Computed values

| Crystal | Symmetry | Case | Method | Remark | Result | experiment |
|---|---|---|---|---|---|---|
| Ca2CuO3 (dicalcium cuprate) | Immm | - | r2SCAN | - | average linear thermal expansion coefficient at 300 K 12.6 10⁻⁶/K; mean linear CTE at 300 K (full QHA) 13.3 10⁻⁶/K; Grüneisen parameter γ at 300 K 1.60; thermal pressure coefficient at 300 K 4.4 MPa/K; zero-point volume expansion 0.90 % of volume; mean atomic volume V_at (T = 300 K) 12.60 A^3/atom | volume 12.56 Å³/atom (diffraction) |
| Ba2AsSe3Br | Pnma | Ge on As's site | r2SCAN+rVV10 with HSE06 band edges | - | number of unpaired electrons in the +1 charge state 0.00; number of unpaired electrons in the 0 charge state 1; number of unpaired electrons in the -1 charge state 0.00 | - |
| AgSbSe | P-1 | - | r2SCAN+rVV10 | - | shear modulus μ 11 GPa; Young modulus 29 GPa | - |
| NiRu5Ga6 | Immm | - | r2SCAN | - | CIE 1976 lightness 72; a* value -3; CIELAB b* 2; CIELAB chroma C* 3 | - |
| Ca3Pd3Ga8 | C2/m | - | r2SCAN | - | unscreened plasma frequency 3.54 eV; v_F,rms 5.54 ×10⁵ m/s; ρ_0 × λ 23.7 ×10⁻¹⁶ Ω m²; lowest plasma frequency ω_p 2.54 eV; largest intraband plasma frequency 4.59 eV; product of bulk resistivity and mean free path (ρ_0λ) along the optimal axis 14.4 ×10⁻¹⁶ Ω m² | - |
| stannite CCdTS | I-42m | Cu diffusion via vacancies, ion charge: 1, path: the easiest | HSE06 on a learned potential's paths | - | migration energy 1.14 eV | - |
| I4/mmm SrO2(001) on Cc Cu2SiS3(010) | - | - | r2SCAN+rVV10 | - | ideal work of separation 1.28 J/m²; shortest nearest-neighbor distance across the interface 1.57 angstrom; interfacial dipole energy -0.19 eV | - |
| V2CrMn3 | P4/mmm | - | r2SCAN | - | occupation n_3d per V atom 3.9; centre of gravity of the occupied V 3d states with respect to the Fermi energy -1.87 eV; occupation n_3d per Cr atom 5.0; centre of gravity of the occupied Cr 3d states with respect to the Fermi energy -2.69 eV; occupation n_3d per Mn atom 5.7; centre of gravity of the occupied Mn 3d states with respect to the Fermi energy -2.78 eV | - |
| V12AlSn3 | Pmmm | - | r2SCAN | - | Fermi-level DOS including spin-orbit effects 0.65 per eV per atom | - |
| Nb3NiSi2 | Pnma | compare: mixture | BEEF-vdW against the same mixture relaxed again | - | BEEF-vdW energy relative to the mixture of competing phases 2 meV atom⁻¹ | - |
| filled skutterudite LaOs4Sb12 | - | - | RPBE | - | magnetization M 0.00 μ_B/atom | - |
| TlAg3MnSe4 | P-43m | - | r2SCAN+rVV10 | - | density of electronic states at ε_F 0.42 per eV per atom | - |
| AgMn(PO4)2 | C2/m | - | r2SCAN+U | - | hole effective mass along a direction 12° from [101] 0.88 m0; b-axis hole effective mass 1.8 m0; hole effective mass along a direction 4° from [10−1] 2.8 m0 | - |
| CrPSe4 | C2/m | for T = 600 K | r2SCAN+rVV10 | - | median v_g (heat carriers, lowest-κ direction) 1.2 km/s; median relaxation time of heat-carrying phonons along the lowest-κ direction 27 ps | - |
| 2H-WS2 | P63/mmc | S on W's site | r2SCAN+rVV10 with HSE06 band edges | - | acceptor level (−/0) above E_v 0.88 eV; acceptor level (−/0) below E_c 0.70 eV; double acceptor level (2−/−) above E_v 1.54 eV; double acceptor level (2−/−) below E_c 0.03 eV | - |
| La2Pt3Sb | Fmmm | - | r2SCAN | - | density of electronic states at ε_F 0.22 per eV per atom | - |
| Y2NbCo2 | Immm | - | r2SCAN | - | principal component of the electric field gradient at the yttrium site 6.53 ×10²¹ V/m²; η_Q(Y) 0.92; principal component of the electric field gradient at the niobium site -6.66 ×10²¹ V/m²; η_Q(Nb) 0.56; Nb NQCC (absolute value) 51.5 MHz; max. NQR freq. (Nb) 8.37 MHz | - |
| CuAlS2 | P-4m2 | - | r2SCAN | - | avg. Bader vol. (Cu) 13.6 Å^3; avg. Bader vol. (Al) 5.3 Å^3; avg. Bader vol. (S) 27.2 Å^3 | - |
| Zn2InCr3S8 | R-3m | - | r2SCAN | without LO-TO splitting | ω_max(Γ) 380 1/cm | - |
| MoS2 (0001) (P6_3/mmc) grown on SrSb2O6 (11-20) (P-31m) | - | - | r2SCAN+rVV10 | - | ideal work of separation 0.34 J/m²; shortest nearest-neighbor distance across the interface 2.97 angstrom; interfacial dipole energy -0.24 eV | - |
| MgHf3In4 | Pmna | - | r2SCAN | - | PDOS(E_F) of hafnium 5d orbitals per eV per atom of Hf 0.97; PDOS(E_F) of indium 5s orbitals per eV per atom of In 0.024; PDOS(E_F) of indium 5p orbitals per eV per atom of In 0.16 | - |
| Li2MgSiTe4 | I-4 | - | PBEsol | - | isotropic shear modulus μ (Hill approximation) 9.36 GPa; Young's modulus (Voigt–Reuss–Hill average) 25.19 GPa; elastic modulus C11 36.35 GPa; elastic modulus C12 20.40 GPa; elastic modulus C13 24.58 GPa | - |
| K2HfWO6 | Fm-3m | - | r2SCAN | - | electron DOS mass m_de 3.6 m0; electron effective density of states (Nc) at 300 K 1.7e+20 cm^-3; gap to the next-higher conduction band 0.00 eV; effective mass (holes) 2.2 m0; density of states effective mass of holes 8.0 m0; 300 K effective density of valence-band states N_V 5.7e+20 cm^-3 | - |
| BaAu2ZnIn | F222 | - | r2SCAN | - | mean atomic volume 24.7 A^3/atom | - |
| Rb2Ba2Mg7Ga4F24 | Fd-3m | - | r2SCAN | - | magnetization M 0.00 μ_B/atom | - |
| Ta2TeSe8 | I422 | - | r2SCAN+rVV10 | - | occupation n_5d per Ta atom 3.9; occupation n_5s per Te atom 1.9; centre of gravity of the occupied Te 5s states with respect to the Fermi energy -11.07 eV; occupation n_5p per Te atom 4.1; centre of gravity of the occupied Te 5p states with respect to the Fermi energy -2.55 eV; occupation n_4p per Se atom 4.2 | - |
| Li3CoH6 | C2/m | - | r2SCAN | - | energy above the convex hull 25 meV atom⁻¹; cohesive energy 2.71 eV atom⁻¹; mass density 2.01 g/cc | - |
| MgTa2Co3Sb3 | Cc | - | r2SCAN | - | minimum Ta–Co interatomic distance 2.46 angstrom; minimum Co–Sb interatomic distance 2.50 angstrom; minimum Mg–Co interatomic distance 2.64 angstrom | - |
| Al5Ge | Cmmm | (0 2 1) facet | r2SCAN | - | surface energy 0.83 J/m² | - |
| ZrTiSn2Se2 | P4mm | - | HSE12 | - | calculated VBM–CBM gap 0.00 eV | - |
| ScMgAu2Zn2 | P-3m1 | - | r2SCAN | - | unscreened plasma frequency 5.82 eV; v_F,rms 7.07 ×10⁵ m/s; ρ_0 × λ 10.9 ×10⁻¹⁶ Ω m²; lowest plasma frequency ω_p 5.55 eV; largest intraband plasma frequency 5.95 eV; product of bulk resistivity and mean free path (ρ_0λ) along the optimal axis 10.5 ×10⁻¹⁶ Ω m² | - |
| Li2BaNb2O7 | I4/mmm | fixed Li2SrNb2O7 cell | WC | - | effective mass of electrons 0.39 m0 | - |